First-principles data

Within HSE06+D3, C18H10Cl2O2S2 (P-1) is found to have a lattice constant a of 3.957 Å, a unit-cell parameter b of 8.833 Å, a lattice constant c of 11.28 Å, a crystal density of 1.669 g/cm3, an average nearest-neighbor distance ⟨d_NN⟩ of 1.264 Å and a minimum first-shell distance around O of 1.224 Å. As measured, it has a = 3.861, b = 8.825, c = 11.232 Å (single crystal, 130 K, single-crystal X-ray diffraction, on the paper's own axes).
Within GGA-PBEsol, Cs2Pb2I5Br (Amm2, No. 38) is found to have a one-third of the trace of the high-frequency dielectric tensor of 5.655 and a n_∞ (orientational average) of 2.378.
The Mg vacancy (Vac_Mg) in columbite-type magnesium metavanadate (Pbcn, No. 60) was studied in r2SCAN with HSE06 band edges, where its no-phonon line energy for electron trapping by the defect in charge state +2 equals 2.13 eV and its classical barrier for nonradiative electron capture in the +2 charge state equals 0.10 eV.
Ti8Si (I4/mmm, No. 139) was studied in r²SCAN, where its mean Bader effective charge Q_B of Ti equals 0.25 e and its mean Bader effective charge Q_B of Si equals -2.01 e.
The (100) surface of NbPd8 (I4/mmm) (12.4 Å film) was studied in r²SCAN, where its average nearest-neighbor distance ⟨d_NN⟩ equals 2.701 Å, its film thickness measured between the outermost atomic centers equals 10.97 Å and its minimum nearest-neighbour distance equals 2.677 Å.
Within r2SCAN+rVV10, Am3Bi (P6_3/mmc, No. 194) is found to have a CIE 1976 lightness of 75, an a* of 1, a CIE b* of 2 and a C* of 2.
The neutral Sb vacancy (VSb) in Ti5CuSb3 (P6_3/mcm, No. 193) (at the Sb-rich extreme) was studied in r²SCAN, where its ΔE_f without atomic relaxation equals 4.13 eV.
Sr2NiTaO6 (I4/m, No. 87) was studied in r2SCAN+U, where its D(E_F) with spin-orbit interaction equals 0.04 per eV per atom.
ZrTeS (C2/m, No. 12) was studied in r2SCAN+rVV10, where its monolayer EA equals 5.06 eV, its monolayer thickness t (top to bottom atomic plane) equals 3.66 Å, its center-to-center distance between adjacent layers in the bulk equals 6.47 Å and its closest atomic contact between neighboring layers equals 3.83 Å.
Within r2SCAN+rVV10, InNb4Te8 (Imm2, No. 44) is found to have a nearest-neighbour bond length d(Nb–Te) of 2.71 Å and a nearest-neighbour bond length d(In–Te) of 2.75 Å.
ZnInAlSeTe3 (P1, No. 1) was studied in MACE-MPA-0 (machine-learned potential), where its lowest zone-center optical phonon frequency (negative if imaginary) equals 56.66 1/cm.
V2(PO4)(P2O7) (P-1) was studied in r2SCAN+U, where its rate of change of the band gap with pressure equals -5.8 meV/GPa, its computed V(dE_g/dV) equals 0.49 eV, its computed direct-gap volume deformation potential a_V equals 0.58 eV, its logarithmic derivative of the magnetic moment with respect to volume equals 0.17 and its B equals 83.8 GPa.
Ba3Ga2Al2 (Immm, No. 71) was studied in r²SCAN, where its resistivity–mean free path product along the worst axis equals 163 ×10⁻¹⁶ Ω m² and its current spin polarization equals 4 %.
Within r2SCAN+rVV10, CsV2S3 (Cmcm, No. 63) is found to have a maximum sphere-projected spin moment of 1.00 μ_B and an energy of the lowest competing magnetic order relative to the lowest altermagnetic order of -33 meV per magnetic atom.
FrLiPo (P4/nmm, No. 129) (300 K) was studied in r2SCAN+rVV10, where its phononic part of the thermal conductivity for heat flow along the crystallographic a axis equals 1.0 W/m·K, its b-direction phonon thermal conductivity k_ph equals 1.0 W/m·K and its κ_L,c equals 0.49 W/m·K.
A substitutional Tb impurity at the Ca site (TbCa) in CaAl4S7 (Pmn2_1, No. 31) was studied in r2SCAN with HSE06 band edges (remark: 4f levels left out), where its ε(0/+1) − E_v equals 3.55 eV, its E_c − ε(0/+1) equals 0.97 eV, its ε(-1/0) − E_v equals 3.94 eV and its E_c − ε(-1/0) equals 0.58 eV.
La2MnAl3 (R-3m, No. 166) was studied in r²SCAN, where its G-modulus equals 46.4 GPa, its elastic modulus (E) equals 113 GPa, its Poisson coefficient equals 0.21, its crystal density equals 5.12 g/cm3, its B equals 65.1 GPa and its universal elastic anisotropy index equals 0.05.
GdBe2B4O8(BO3) (Pna21) was studied in r²SCAN, where its ΔE_hull equals 0.0 meV per atom, its atomization energy per atom equals 6.76 eV/atom and its crystal density equals 3.59 g/cm3.
MgTa2B6 (P6/mmm, No. 191) was studied in r²SCAN, where its partial DOS of Ta 5d states at E_F per eV and Ta atom equals 0.42 and its partial DOS of B 2p states at E_F per eV and B atom equals 0.067.
MgHf2Nb3N6 (C2/m, No. 12) was studied in r²SCAN, where its unscreened plasma frequency equals 4.57 eV, its v_F,rms equals 5.14 ×10⁵ m/s, its resistivity–mean free path product (ρλ) equals 13.6 ×10⁻¹⁶ Ω m², its minimum plasma frequency equals 2.78 eV, its maximum Drude plasma frequency equals 5.58 eV and its ρ_0λ along the best axis equals 9.65 ×10⁻¹⁶ Ω m².
A H interstitial (H_i) in a-O-Si-N (36.4 at.% Si and 18.2 at.% N, balance O) (site-to-site average) was studied in HSE (remark: this method missed its lab check in oxides; a learned potential made the glass; HSE06 spreads holes too much in silica; only 2 of 6 sites gave a value), where its vertical charge transition level above the VBM, charge -1 to 0 equals 0.84 eV and its vertical defect level below E_c, charge state -1 to 0 equals 4.80 eV.
Within HSE06 with spin–orbit coupling, ordered W0.75Mo0.25Se2 (P-6m2, No. 187) is found to have an undoped Seebeck coefficient α at 600 K (scattering rate ∝ DOS) of 100 μV/K and an undoped Seebeck coefficient α at 900 K (scattering rate ∝ DOS) of 202 μV/K.
Within r2SCAN+rVV10 and r2SCAN, LiSrSb (Pnma) is found to have a mean longitudinal optical phonon energy of 22 meV.
MgLiCuZn (F-43m, No. 216) was studied in HISS, where its average volume per atom equals 16 Å3/atom.
Sc2S2Se (R-3m, No. 166) was studied in r2SCAN+D3(BJ), where its ΔH_f equals -2.1 eV/atom.
Within r2SCAN+U shifted to the HSE06 gap, 6H-TlNiF3 is found to have a n(0) of 1.81, an optical permittivity ε_opt of 3.28, an optical constant n at 589 nm of 1.84, a Δn(λ → ∞) of 0.001, a Δn(589 nm) of 0.001 and an Abbe no. of 36.
S on Ge's site in beta-GeS2 (P21/c) (site 4e at 0.34 0.5 0.7, in the growth that favours it most) was studied in r2SCAN+rVV10 with HSE06 band edges (remark: further charges may be stable), where its formation energy (charge +2, Fermi level at VBM) equals 1.05 eV, its formation energy (charge +1, Fermi level at VBM) equals 0.96 eV, its formation energy (charge 0, Fermi level at VBM) equals 2.06 eV, its formation energy (charge -1, Fermi level at VBM) equals 4.44 eV and its formation energy (charge -2, Fermi level at VBM) equals 6.74 eV.
Within r²SCAN, Na2Sc2TcO6 (C2/m, No. 12) is found to have a total magnetic moment per atom of 0.0 μ_B/atom.
M'-lutetium tantalate (P2/c, No. 13) was studied in r²SCAN, where its electric field gradient V_zz at Lu equals -12.4 ×10²¹ V/m², its quadrupole asymmetry parameter for lutetium equals 0.02, its Lu quadrupolar coupling constant C_Q (absolute value) equals 1048 MHz, its Lu NQR frequency ν_NQR (highest line) equals 224 MHz, its electric field gradient V_zz at Ta equals -29.5 ×10²¹ V/m² and its quadrupole asymmetry parameter for tantalum equals 0.14.
Sr4NiO6 (R-3c, No. 167) was studied in r2SCAN+U, where its G-modulus equals 59.4 GPa, its elastic modulus (E) equals 149 GPa, its Poisson coefficient equals 0.26, its crystal density equals 5.36 g/cm3, its B equals 102 GPa and its universal elastic anisotropy index equals 0.12.
a-Hf0.73Al0.27O1.87 was studied in r2SCAN+rVV10 (remark: a learned potential made the glass), where its optical dielectric constant equals 4.04 and its static relative permittivity equals 16.9.
Within r²SCAN, Mg4Ir7Sb6 (Im-3m) is found to have a D(E_F) with spin-orbit interaction of 0.24 per eV per atom.